Crystal; Symmetry; Case; Functional; Remark; Result; observed
AgCuCdSiS4; I-4; -; r2SCAN0; doubtful: the cell isn't fully relaxed; calculated electronic band gap 3.13 eV; -
La2YTe4; I-42d; -; r2SCAN+rVV10; -; "principal component of the electric field gradient at the lanthanum site 4.11 ×10²¹ V/m²; η of the EFG at La 0.45; La quadrupolar coupling constant C_Q (absolute value) 20.5 MHz; highest-frequency La NQR line 4.30 MHz; principal component of the electric field gradient at the yttrium site 5.17 ×10²¹ V/m²; η of the EFG at Y 0.00"; -
CuZn(SO4)2; P21/c; -; r2SCAN+U; -; calculated electronic band gap 2.15 eV; -
hexagonal Li1 O2 Ta1; P6_3/mmc, no. 194; -; DFT-r2SCAN; -; average volume per atom 9.7 Å³/atom; -
tetragonal Be1 Mg1 Se2; P-4m2, no. 115; -; MACE-MPA-0 (machine-learned potential); -; formation energy per atom -0.96 eV atom⁻¹; -
Ti2Te; P4/nmm; -; r2SCAN+D4; the magnetic order is undecided; "site magnetic moment (max.) 0.36 μB; magnetic polarization J 0.00 T; spin polarization ratio at the Fermi energy (absolute value) 0.00 %; energy change from FM to the most stable non-FM ordering -4 meV per magnetic atom"; -
cubic Ba2 O6 Sc1 Zr1; Fm-3m, no. 225; -; DFT-r2SCAN; -; bulk modulus B_0 142 GPa; -
Sr3Be2O5; P21/c; -; DFT-HSE06; -; calculated electronic band gap 5.45 eV; -
tetragonal Al1 Cu2 Ti1; P4/mmm, no. 123; -; PET-OMat-S (machine-learned potential); -; average volume per atom 13.8 Å³/atom; Al1 Cu2 Ti1 (Fm-3m): volume 13.66 Å³/atom (diffraction)
monoclinic Mg3 S2 Se4 Zn3; Cm, no. 8; in the Cd3Zn3S2Se4 lattice; HSE12s; -; calculated electronic band gap 2.95 eV; -
VTi3C4; I4/mmm; -; PET-MAD-S 1.6 (machine-learned potential); -; formation energy per atom -0.93 eV atom⁻¹; -
tetragonal Ba2 Pd5 Sb1; I4mm, no. 107; -; DFT-r2SCAN; -; absorptive part ε_2 of the interband dielectric function averaged from 800 to 2500 nm 14; -
orthorhombic Ag2 La5 Si2; Cmce, no. 64; -; DFT-r2SCAN; -; "lanthanum 5d density of states at the Fermi energy per eV per lanthanum atom 1.33; lanthanum 4f density of states at the Fermi energy per eV per lanthanum atom 0.10; silver 4d density of states at the Fermi energy per eV per silver atom 0.061; silicon 3p density of states at the Fermi energy per eV per silicon atom 0.26"; -
monoclinic CaSeO4·2H2O; C2/c, no. 15; -; r2SCAN+rVV10; -; "bulk-to-shear modulus ratio 2.69; longitudinal wave velocity 4.97 km/s; S-wave velocity V_S 2.48 km/s; Debye velocity 2.78 km/s; Debye temperature 376 K; minimum lattice thermal conductivity κ_min 1.1 W/m·K"; -
monoclinic sodium monosilicide; C2/c, no. 15; -; HSE06 + SOC; -; "thermopower S (undoped, best-conducting direction, 900 K) 257 μV K⁻¹; Seebeck coefficient α without doping (second most conductive axis, T = 900 K) -982 μV K⁻¹; Seebeck coeff. (intrinsic, 3rd most conductive direction, 900 K) -752 μV K⁻¹"; -
V(110)/CsS(101) interface; -; -; r2SCAN+rVV10; -; "shortest interatomic distance across the interface 2.30 Å; dipole-induced potential shift at the interface 4.26 eV"; -